Simulation summary

C15 HfZn2 (space group No. 227) was studied in HSEsol, where its Debye temperature (ΘD) equals 358 K. In the lab, it shows a Debye temperature of 289 K (calorimetric, low-temperature thermal measurement).